Computed values

crystal	space group	system	theory	remark	result	expt.
La5Au4Ga	P4/mmm	-	r2SCAN	-	compression modulus 68 GPa	-
Rb2SbF5	Cmcm	-	r2SCAN shifted to the HSE06 gap	-	direct absorption edge (α = 1 μm⁻¹) 6.24 eV; calculated blueshift of the absorption onset from the bandgap 0.12 eV; direct absorption edge (α = 10 μm⁻¹) 6.33 eV; direct optical absorption coefficient α at λ = 589 nm 0.00 per μm; ideal solar cell efficiency for a 0.5 μm thick absorber with direct absorption only 0.0 %	-
Hf4Rh5Ir	C2/m	-	r2SCAN	-	ε2^inter(0.5 eV) 60; ε2^inter(0.75 eV) 46; ε2^inter(1 eV) 38; ε2^inter(1.25 eV) 32; ε2^inter(1.5 eV) 25; ε2^inter(2 eV) 23	-
Ba5Ag6	Cmmm	-	r2SCAN	-	formation energy -0.26 eV atom⁻¹	-
CdInSbS	R3m	-	r2SCAN with spin–orbit coupling	The undoped crystal's own electrons and holes change the coefficient by 10 μV/K or more up to 10¹⁹ per cm³ at 300 K, up to 10¹⁹ at 600 K and up to 10²⁰ at 900 K, and the second set's often at heavier doping and lower temperature too. Those values hang on the gap, and on giving electrons and holes the same relaxation time. r2SCAN usually makes a gap too narrow. HSE06 gives these bands a gap of 0.04 eV	σ/τ (undoped, 300 K) 1.1 ×10¹⁸ per Ω m s; σ/τ (undoped, 600 K) 2.7 ×10¹⁸ per Ω m s; σ/τ (undoped, 900 K) 4.6 ×10¹⁸ per Ω m s	-
YFeSi2	P21/m	(001) surface	r2SCAN	-	work function 4.55 eV	-
Sr3ScP3	Pnma	-	r2SCAN+rVV10	-	B/G 1.77; compressional wave velocity 4.88 km s⁻¹; transverse wave speed cT 2.77 km s⁻¹; Debye velocity 3.08 km s⁻¹; θ_Debye 303 K; lower limit of lattice thermal conductivity 0.63 W/m·K	-
LiCu3TiS4	P-43m	-	HISS	-	conduction-band effective mass 1.68 m_e	-
Ba2Au4Ge3As	P-4m2	-	r2SCAN	-	formation energy -0.55 eV atom⁻¹	-
Ba3PdAg	Cmcm	-	r2SCAN	-	average Bader charge of Ba 1.01 e; average Bader charge of Pd -1.65 e; average Bader charge of Ag -1.39 e	-
HfCoAs	Pnma	-	r2SCAN with spin–orbit coupling	The undoped crystal's own electrons and holes change the coefficient by 10 μV/K or more up to 10²¹ per cm³ at 300 K, up to 10²¹ at 600 K and up to 10²¹ at 900 K, and the second set's often at heavier doping and lower temperature too. Those values, of which some even have their sign reversed, hang on the overlap, and on giving electrons and holes the same relaxation time. r2SCAN can close a real gap. HSE06 gives these bands no gap	intrinsic Seebeck coefficient along the c axis at 300 K -93 μV/K; intrinsic Seebeck coefficient along the c axis at 600 K -80 μV/K; intrinsic Seebeck coefficient along the c axis at 900 K -76 μV/K	-
Y9C4OI8	Pmmn	-	r2SCAN+rVV10	-	unscreened Drude plasma energy 1.24 eV; minimum Drude plasma frequency over polarization directions 0.16 eV; position of the lowest plasmon resonance 16.19 eV; onset of interband transitions 0.69 eV; solar absorptance at zero transmittance 78 %; luminous transmittance of a 10 nm thick film 70 %	-
β-CaSiO3	P-1	-	r2SCAN	-	Si 3p orbital occupancy per atom 0.9; VBM-referenced center of mass of the occupied Si 3p partial DOS -3.85 eV; O 2p orbital occupancy per atom 5.2; VBM-referenced center of mass of the occupied O 2p partial DOS -2.09 eV	-
AgSnGaF6	P3	+3% biaxial strain in the (0001) plane	SevenNet-l3i5 (machine-learned potential)	-	strain energy 6.036 meV/atom; mean in-plane stress σ∥ (positive = tensile) 2.025 GPa	-
AgCuAuI2Br2	P-4	2/2 superlattice	GFN1-xTB (tight binding)	doubtful: it relaxed to a cell whose proportions differ from the given one's by over 8%	average volume per atom 31.7 Å^3/atom	-
CaSnGe6Se8	Immm	-	r2SCAN	-	G-modulus 41 GPa; tensile modulus 99 GPa	-
YAuGe	P-62m	-	r2SCAN	-	average volume per atom 20.4 Å^3/atom	YAuGe (P63mc): volume = 20.52 Å³/atom (diffraction)
hexagonal perovskite Ba5Ta4O15	-	300 K	r2SCAN	-	lattice thermal conductivity along the a axis 3.9 W/m·K; lattice thermal conductivity κl in the b direction 3.9 W/m·K; phonon thermal conductivity parallel to c 2.4 W/m·K	-
lead(001) coating on B-terminated aluminium diboride-type niobium diboride (0001)	-	-	r2SCAN+rVV10	-	W_sep 1.53 J/m²; work of adhesion Wad (at most 2γ_metal) 0.93 J/m²; angle of contact 0 °; equilibrium interfacial distance d0 2.45 Å	-
MgSiP2	Pna2_1	600 K	r2SCAN	-	cutoff frequency for 50% of the phonon heat transport 65 cm-1; cutoff frequency for 90% of the phonon heat transport 182 cm-1	-
GdMg2MnH8	P-3m1	-	r2SCAN shifted to the HSE06 gap	-	refractive index perpendicular to the c axis at 589 nm 2.50; index of refraction for c-polarized light (589 nm) 2.79	-
BaBe13	Fm-3c	-	r2SCAN	-	average volume per atom 10.7 Å^3/atom	-
KVCl3	P6_3/mmc	-	r2SCAN+rVV10	-	maximum on-site magnetic moment 2.35 Bohr magnetons; net magnetization 0.00 T; energy of the lowest non-ferromagnetic order relative to the ferromagnetic state -178.3 meV per magnetic atom	-
I41/amd YSi2(001) on Fm-3m LaS(100)	-	-	r2SCAN+rVV10	-	W_sep 1.36 J/m²; shortest interatomic distance across the interface 2.87 Å; work function difference (YSi2 minus LaS) 2.48 eV	-